Simulation summary

Formula & Symmetry & System & Theory & Remark & Result & measured \\
\hline
Ag$_2$Ga$_3$Y$_3$ & Cmcm, No. 63 & - & r2SCAN meta-GGA & - & states at the Fermi level per eV per atom of its element (Y 4d) 0.71; states at the Fermi level per eV per atom of its element (Ag 4d) 0.074; states at the Fermi level per eV per atom of its element (Ga 4s) 0.018; states at the Fermi level per eV per atom of its element (Ga 4p) 0.50 & - \\
P$_2$SrZn$_2$ & P$\bar{3}$m1, No. 164 & - & DD-RSH-CAM with spin-orbit coupling & - & computed excess of the least direct gap over the band gap by DD-RSH-CAM 0.32 eV & - \\
F$_4$Sn & I4/mmm, No. 139 & 300 K & r2SCAN+rVV10 & - & median speed (heat carriers along the best direction) 3.8 km/s; median lifetime (heat carriers along the best direction) 2.3 ps & - \\
Al$_4$GaN$_8$Sc$_3$ & Cm, No. 8 & - & HSE06 hybrid DFT & - & computed band gap 4.47 eV & - \\
Zr3PtAl3Si2 & P-62m & - & r2SCAN meta-GGA & - & formation energy -0.85 eV per atom & - \\
CTa & I4$_1$md, No. 109 & - & r2SCAN meta-GGA & - & formation energy -0.29 eV per atom & CTa (Fm-3m): formation enthalpy = -143.6 kJ/mol, or -0.7442 eV/atom (298 K) \\
Cd$_5$S$_2$Te$_4$Zn & P3m1, No. 156 & - & GGA-PBEsol & - & volume 29.8 Å³ per atom & - \\
Mg$_4$Rh$_3$Zn & I4/mmm, No. 139 & - & r2SCAN meta-GGA & - & states at the Fermi level 0.26 per eV per atom & - \\
Au$_2$CaSr$_2$ & P4/mbm, No. 127 & - & MACE-MPA-0 (machine-learned potential) & - & bulk modulus 31 GPa & - \\
α-Sn & Fd-3m & - & r2SCAN0 & - & bulk modulus 48 GPa & bulk modulus = 43 GPa (diamond cubic (alpha)) \\
BaFeGe$_2$Ru & I$\bar{4}$m2, No. 119 & double counting: fixed, bands: r2scan, kelvin: 600 & r2SCAN+DMFT at 600 K with a fixed double counting & - & magnetic ions' share of the states at the poorer edge of the gap by DMFT, taken as 0 if there is no gap or a wide band sets it 0.00 % & - \\
C$_8$H$_5$NiS$_3$Se$_2$ & P2$_1$, No. 4 & - & r2SCAN+rVV10 & - & hole mass (along [101]) 3.1 m_e; hole mass (along b) 8.3 m_e; hole mass (at 21° from a) 24 m_e & - \\
Co$_4$MnNb & F$\bar{4}$3m, No. 216 & - & r2SCAN meta-GGA & - & colour CIELAB (L*) 80; colour CIELAB (a*) 2; colour CIELAB (b*) 2; colour CIELAB (C*) 3 & - \\
gamma′-GaSe & - & positive charge carriers (holes) & r2SCAN + spin-orbit coupling & - & Seebeck coefficient at 300 K (doping 1e+18 per cm³) 426 μV/K; Seebeck coefficient at 300 K (doping 1e+19 per cm³) 234 μV/K; Seebeck coefficient at 300 K (doping 1e+20 per cm³) 82 μV/K; Seebeck coefficient at 300 K (doping 1e+21 per cm³) 20 μV/K & - \\
Fe$_2$O$_7$P$_2$ & P$\bar{1}$, No. 2 & P 2p core electrons, reference: CoP, in space group 62 & r2SCAN meta-GGA & - & binding energy from the valence band top 134.34 eV; binding energy shift 4.84 eV; initial state part of the shift 2.30 eV; screening part of the shift 2.55 eV & - \\
Ni$_3$Pd$_3$Sn$_2$ & Pmmm, No. 47 & - & r2SCAN meta-GGA & - & field gradient Vzz (Sn) -0.57 ×10²¹ V/m²; field gradient's asymmetry (Sn) 0.78 & - \\
bixbyite In2O3 & Ia-3 & Ti on In's site next to a vacancy of In & PBE0 & the host may rearrange around Ti_In–v_In(+1) & transition level above valence band (+1/-2) 2.14 eV & - \\
Na2CoP2O7 & P42/mnm & - & HSE06 hybrid DFT & - & sizes of the largest moments within atomic spheres (Co) 2.53 μB & - \\
C$_6$H$_{10}$F$_6$N$_2$Si & P2/c, No. 13 & - & r2SCAN+rVV10 & - & electrons per atom (filled shells, C 2p) 2.8; band centre from the valence band top (filled shells, C 2p) -3.99 eV; electrons per atom (filled shells, F 2p) 5.7; band centre from the valence band top (filled shells, F 2p) -3.39 eV & - \\
Sr4FeMoO8 & C2/m & - & r2SCAN+U & without LO-TO splitting & highest zone-center phonon frequency 840 cm⁻¹ & - \\
Li$_8$PoSb$_2$ & Immm, No. 71 & - & r2SCAN meta-GGA & - & energy above hull 19 meV/atom; cohesive energy 2.60 eV/atom; density 3.89 g/cm³; formation energy with spin-orbit coupling -0.772 eV/atom & - \\
BaCaSiS4 & P21/m & - & r2SCAN+rVV10 & elastically unstable & elastic constant (C46) -4.4 GPa & - \\
FeO$_8$W$_2$Y & P$\bar{1}$, No. 2 & 300 K & r2SCAN+U & - & lattice thermal conductivity 2.7 W/(m K); isotopically pure lattice thermal conductivity 2.7 W/(m K); lattice thermal conductivity in 100 nm grains 2.2 W/(m K); lattice thermal diffusivity 1.0 mm²/s; isochoric heat capacity 2.61 MJ/(m³ K); heat capacity weighted anharmonic linewidth percent of frequency 2.4 & - \\
Cu2Al2TeSe3 & C2 & - & r2SCAN meta-GGA & - & nearest neighbours (Al–Se) 2.41 Å; nearest neighbours (Cu–Se) 2.42 Å; nearest neighbours (Cu–Te) 2.55 Å & - \\